First-principles data

At the r2SCAN meta-GGA level, LaRhAs (space group I41md) shows a volume of 22.0 Å³ per atom. In the lab, it shows a volume of 21.84 Å³/atom (diffraction).

At the r2SCAN+rVV10 level, Ba$_{2}$PtBi$_{5}$ (space group I4mm, #107) shows a resistivity times mean free path along worst axis of 35.6 ×10⁻¹⁶ Ω m².

According to HSE06+D3(BJ), C$_{22}$H$_{14}$N$_{2}$ (space group P2$_{1}$/c, #14) (pressurized to 1 GPa) has a lowest optical phonon at the zone centre (negative if imaginary) of 44.52 cm⁻¹.

At the r2SCAN meta-GGA level, LaRhH2 (space group P4/mmm) shows a field gradient Vzz (La) of -3.11 ×10²¹ V/m², a field gradient's asymmetry (La) of 0.00, a quadrupole coupling size (La) of 15.5 MHz, a highest NQR line (La) of 3.32 MHz, a field gradient Vzz (Rh) of 7.42 ×10²¹ V/m² and a field gradient's asymmetry (Rh) of 0.00.

At the r2SCAN meta-GGA level, Nd2NiGa12 (space group P4/nbm) shows a states at the Fermi level per eV per atom of its element (Nd 5d) of 0.33, a states at the Fermi level per eV per atom of its element (Ni 3d) of 0.31, a states at the Fermi level per eV per atom of its element (Ga 4s) of 0.050 and a states at the Fermi level per eV per atom of its element (Ga 4p) of 0.15.

According to r2SCAN+rVV10, SrMg$_{2}$BiSb (space group P3m1, #156) has an electrons per atom (filled shells, Sb 5p) of 5.0 and a band centre from the valence band top (filled shells, Sb 5p) of -1.99 eV.

At the r2SCAN meta-GGA level, Co$_{2}$Al$_{5}$ (space group R-3m, #166) (ferromagnetic order) shows a density of states within about 0.4 eV of the Fermi level of 0.497 states/eV per atom, a spin polarisation near the Fermi level of -31.81 % and a largest spin moment on one atom of 0.951 μB.

At the HISS level, Sr$_{3}$VO$_{4}$ (space group P2/c, #13) shows a theoretical band gap of 3.90 eV.

At the DFT (PBEsol) level, ScCu$_{5}$S (space group P4/mmm, #123) shows a bulk modulus of 113 GPa.

According to HISS+SOC, ordered InTe$_{0.5}$Se$_{0.5}$ (space group Cm, #8) (uniaxial strain ε = +1% along [010]) has a theoretical band gap of 1.24 eV.

According to r2SCAN meta-GGA, ZrPtGa5 (space group P4/mmm) (remark: metallic, and in good metals electrons carry most of the heat) has an electronic thermal conductivity by Wiedemann Franz at 300 K (PBEsol) of 13 W/(m K), a bulk over shear modulus of 2.94, a longitudinal sound speed of 4.36 km/s, a transverse sound speed of 2.11 km/s, a mean sound speed of 2.37 km/s, a Debye temperature of 273 K and a minimum lattice thermal conductivity of 0.71 W/(m K).

At the r2SCAN meta-GGA level, SrNi$_{3}$Ge$_{2}$ (space group P6$_{3}$/mmc, #194) shows an interband ε2 (3 eV) of 7.8 and an interband ε2 (5 eV) of 7.2.

At the r2SCAN with HSE06 band edges level, a Se vacancy defect in olivine-type Mg$_{2}$SiSe$_{4}$ (8d site (0.17, 0.52, 0.25)) (remark: further charges may be stable) shows a zero phonon line (electron capture at charge +1) of 1.87 eV, a relaxation energy (electron capture at charge +1) of 1.03 eV, a mean phonon energy (electron capture at charge +1) of 33 meV, a lower bound on the Huang Rhys factor (electron capture at charge +1) of 31.3, a classical barrier to nonradiative capture (electron capture at charge +1) of 0.17 eV and an emission peak if radiative (electron capture at charge +1) of 0.83 eV.

At the r2SCAN meta-GGA level, LiTaO$_{2}$F$_{2}$ (space group P2$_{1}$/c, #14) shows an electron density of states mass of 7.3 m_e, an effective density of conduction states at 300 K of 4.9e+20 per cm³, a distance to the next conduction band of 0.00 eV, a hole mass of 7.0 m_e, a hole density of states mass of 12 m_e and an effective density of valence states at 300 K of 1e+21 per cm³.

At the r2SCAN+rVV10 with HSE06 band edges level, Ba$_{3}$P$_{4}$ (010) (Fdd2) grown on KErS$_{2}$ (0001) (R-3m), lattice match 2 (remark: 4f levels left out) shows a valence offset (film less substrate) of 1.33 eV and a conduction offset (film less substrate) of -0.801 eV.

At the r2SCAN meta-GGA level, Ti$_{2}$CTe (space group R3m, #160) shows a plasma frequency of 2.87 eV, a rms Fermi velocity of 4.55 ×10⁵ m/s, a resistivity times mean free path of 27.7 ×10⁻¹⁶ Ω m², a lowest plasma frequency of 2.53 eV, a highest plasma frequency of 3.03 eV and a resistivity times mean free path along best axis of 25.1 ×10⁻¹⁶ Ω m².

According to AM05, a neutral Ba vacancy in BaZnAlSi2 (space group I-4m2) (25-atom cell) has a density of states within about 0.4 eV of the Fermi level of 0.319 states/eV per atom.

At the r2SCAN meta-GGA level, Mn$_{2}$Fe$_{5}$Al (space group P4/mmm, #123) shows a bulk modulus of 153 GPa.

At the DFT (PBEsol) level, VHfS$_{4}$ (space group I-4, #82) (collinear AFM, moments changing sign from one (110) plane to the next) shows a largest spin moment on one atom of 0.752 μB and an energy relative to the ferromagnetic start of 17.52 meV per V atom.

According to a dielectric-dependent hybrid + spin-orbit coupling, KNbO3/SrHf0.75Ti0.25O3 on SrHf0.75Ti0.25O3(001) has a hole barrier from the first layer into the second of 0.359 eV, a theoretical first layer's gap of 2.812 eV and a theoretical second layer's gap of 4.862 eV.

According to r2SCAN+U, Sr$_{4}$Y$_{2}$Cu$_{4}$Fe$_{2}$O$_{15}$ (space group Fmmm, #69) has an electrons per atom (filled shells, O 2p) of 5.1 and a band centre from the valence band top (filled shells, O 2p) of -2.78 eV.

At the r2SCAN+rVV10 with HSE06 band edges level, cadmium telluride (110) (F-43m) grown on calcium chloride (110) (Pnnm) shows a valence offset (film less substrate) of 3.06 eV and a conduction offset (film less substrate) of -2.69 eV.

At the r2SCAN+rVV10 level, Ta$_{3}$Se$_{2}$ (space group Aem2, #39) shows an electrons per atom (filled shells, Ta 5d) of 4.0, a band centre from the valence band top (filled shells, Ta 5d) of -2.57 eV, an electrons per atom (filled shells, Se 4p) of 4.4 and a band centre from the valence band top (filled shells, Se 4p) of -4.30 eV.

At the r2SCAN meta-GGA level, Au$_{6}$Ga$_{2}$Ge (space group C2/m, #12) shows an absorption of a small sphere in water (400 to 700 nm) of 15 μm²/μm³ and an absorption of a small sphere in water (700 to 1350 nm) of 2.6 μm²/μm³.

At the HSE06 hybrid DFT level, a (100)-oriented surface of Pb$_{4}$SnS$_{5}$ (space group C2/m, #12) (film thickness 12.0 Å) shows a theoretical smallest direct gap of 1.506 eV.

According to r2SCAN meta-GGA, CaInAlF6 (space group P312) has a nearest neighbours (Al–F) of 1.82 Å, a nearest neighbours (Ca–F) of 2.25 Å and a nearest neighbours (In–F) of 2.78 Å.

At the r2SCAN meta-GGA level, Au2ZnSiSe2Te2 (space group C2) shows a bulk modulus of 39 GPa.

According to r2SCAN+rVV10, CsRhUS$_{3}$ (space group Cmcm, #63) has a largest spin moment within a sphere of 1.42 μB and a best other order less best altermagnet of -0.3 meV per magnetic atom.

According to DFT (PBEsol), CsRbAgSb (space group Ama2, #40) has a lowest optical phonon at the zone centre (negative if imaginary) of 32.83 cm⁻¹.

At the HSE06 hybrid DFT level, SrCuO2(O2) (space group P-1) shows a theoretical band gap of 2.75 eV.

According to r2SCAN meta-GGA, SiGe (space group P3m1) has a volume of 21.3 Å³ per atom.

According to r2SCAN+D4, zircon-type LuPO4 (space group I41/amd) has a lattice constant a of 6.776 Å and a lattice constant c of 5.946 Å. Experimentally, LuPO4 (I41/amd) has a = 6.785, c = 5.947 Å (xenotime, single crystal, single-crystal X-ray diffraction).